Computed values

Calculations on TiHf$_3$S$_5$Se$_3$ (space group Cm, #8) with HSEsol yield a calculated smallest direct gap of 1.153 eV and a hole mass (harmonic mean over directions) of 0.321 m_e. Calculations on the magnesium lithium vanadium oxide MgLiVO$_4$ (space group Cmcm, #63) (at 10 GPa) with HSE06 yield a calculated smallest direct gap of 5.327 eV. Measurements on MgLiVO4 (Cmcm) at ambient pressure find a band gap of 3.43 eV (powder, UV-Vis diffuse reflectance). With HISS, we obtain for the scandium gold tin sulfide ScAuSnS$_4$ (space group Imma, #74) a calculated smallest direct gap of 1.091 eV. Calculations on GaPOS$_3$ (space group P1, #1) with evGW@r2SCAN yield a calculated smallest direct gap of 5.498 eV. With r2SCAN, we obtain for a 2D sheet of cadmium bromide CdBr$_2$ (on the lattice of CdCl2) a calculated smallest direct gap of 3.968 eV. With B1WC, we obtain for ordered Rb$_{0.5}$K$_{1.5}$Se (space group P$\bar{4}$m2, #115) a calculated smallest direct gap of 2.997 eV. With rev-vdW-DF2, we obtain for Ag$_3$SeF (space group R3, #146) a calculated smallest direct gap of 0.710 eV. With HSE06, we obtain for ScSr$_2$O$_3$F (space group P4/nmm, #129) a calculated smallest direct gap of 5.519 eV. With DD-RSH-CAM, we obtain for GaCuC$_4$N$_4$ (space group P$\bar{4}$3m, #215) a calculated smallest direct gap of 7.519 eV. With HSE06, we obtain for the potassium silver antimonide K$_2$AgSb (space group Cmcm, #63) (-0.75% uniaxial strain along [100]) a calculated smallest direct gap of 1.954 eV, an energy relative to the unstrained cell of 0.245 meV/atom and a uniaxial stress, positive in tension of -0.278 GPa. With HSE12s, we obtain for the (001) face of lead cadmium sulfide Pb$_4$CdS$_5$ (space group Immm, #71) (10.3 Å film) a calculated smallest direct gap of 0.696 eV. With r2SCAN, we obtain for HgPb$_4$STe$_4$ (space group R3m, #160) a calculated smallest direct gap of 0.924 eV. With HSE06@PBE, we obtain for the yttrium gallium nitride YGaN$_2$ (space group C2/m, #12) (on the lattice of YInN2) a calculated smallest direct gap of 1.585 eV. With HSE06, we obtain for the (001) face of strontium zinc chloride SrZnCl$_4$ (space group I4$_1$/a, #88) (14.3 Å film) a calculated smallest direct gap of 5.904 eV. With HSE06, we obtain for the radium cadmium phosphide RaCd$_2$P$_2$ (space group P$\bar{3}$m1, #164) a calculated smallest direct gap of 1.202 eV and a hole mass (harmonic mean over directions) of 0.195 m_e. With PBEsol, we obtain for B-type Y$_2$O$_3$ (+1.5% biaxial strain in the (010) plane) a calculated smallest direct gap of 4.165 eV. In experiments on unstrained Y2O3 (Ia-3), the band gap is 5.6 eV (approximate value). Calculations on InGa3P2As2 (space group R3m) (+1.12% shear strain between [0001] and [1-100]) with r2SCAN yield a calculated smallest direct gap of 0.628 eV. Calculations on C$_{16}$H$_8$F$_6$O$_6$S$_2$ (space group P$\bar{1}$, #2) with HSE06+D3 yield a calculated smallest direct gap of 2.727 eV. Calculations on Ba$_2$GeO$_4$ (space group I4/mmm, #139) (on the lattice of Ba2SnO4) with mBJ yield a calculated smallest direct gap of 3.998 eV. With PBEsol, we obtain for BaPbSO6 (space group P312) (on the lattice of RaPbSO6) a calculated smallest direct gap of 1.473 eV. Calculations on CuAg$_2$AsTe$_4$ (space group I$\bar{4}$, #82) (+2% biaxial strain in the (110) plane, other dimensions held) with HISS (remark: doubtful) yield a calculated smallest direct gap of 0.561 eV. With HSE06, we obtain for h-BN-type ZnO (space group P63/mmc) a calculated smallest direct gap of 2.757 eV. Experiment gives ZnO (adamantine, P63mc) a band gap of 3.3 eV (300 K). Calculations on the scandium gallium nitride Sc$_2$GaN$_3$ (space group I4/mmm, #139) with PBEsol yield a calculated smallest direct gap of 0.396 eV. Calculations on GaAlPSb (space group Pm, #6) with r2SCAN yield a calculated smallest direct gap of 0.305 eV. Calculations on the cesium aluminum telluride CsAlTe$_2$ (space group Immm, #71) (at 8 GPa) with M06-HF yield a calculated smallest direct gap of 7.056 eV. Calculations on ordered SnS$_{1.5}$Te$_{0.5}$ (space group P$\bar{3}$m1, #164) with DD-r2SCANH yield a calculated smallest direct gap of 1.403 eV. With PBEsol0, we obtain for KGeO6I (space group P312) (-1.2% uniaxial strain along [1-100]) a calculated smallest direct gap of 5.867 eV, an energy relative to the unstrained cell of 1.083 meV/atom and a uniaxial stress, positive in tension of -2.000 GPa. With HSE06, we obtain for the lutetium molybdenum nitride LuMoN$_3$ (space group Ama2, #40) a calculated smallest direct gap of 2.488 eV. With HSEsol, we obtain for the gallium arsenide GaAs (space group P4$_2$/mnm, #136) a calculated smallest direct gap of 1.244 eV. In experiments on GaAs (sphalerite, F-43m), the band gap is 1.43 eV (at Γ). With rVV10, we obtain for C$_2$H$_6$O$_6$ (space group P2$_1$/c, #14) (at 6 GPa) a calculated smallest direct gap of 3.778 eV. With mBJ, we obtain for the titanium nickel platinum antimonide Ti$_3$Ni$_3$PtSb$_4$ (space group Cm, #8) (on the lattice of Ti3Ni3PtBi4) a calculated smallest direct gap of 0.803 eV. With optB88-vdW, we obtain for ordered Ba$_{0.25}$Sr$_{0.75}$O (space group Pm$\bar{3}$m, #221) (-2% biaxial strain in the (001) plane) a calculated smallest direct gap of 2.316 eV.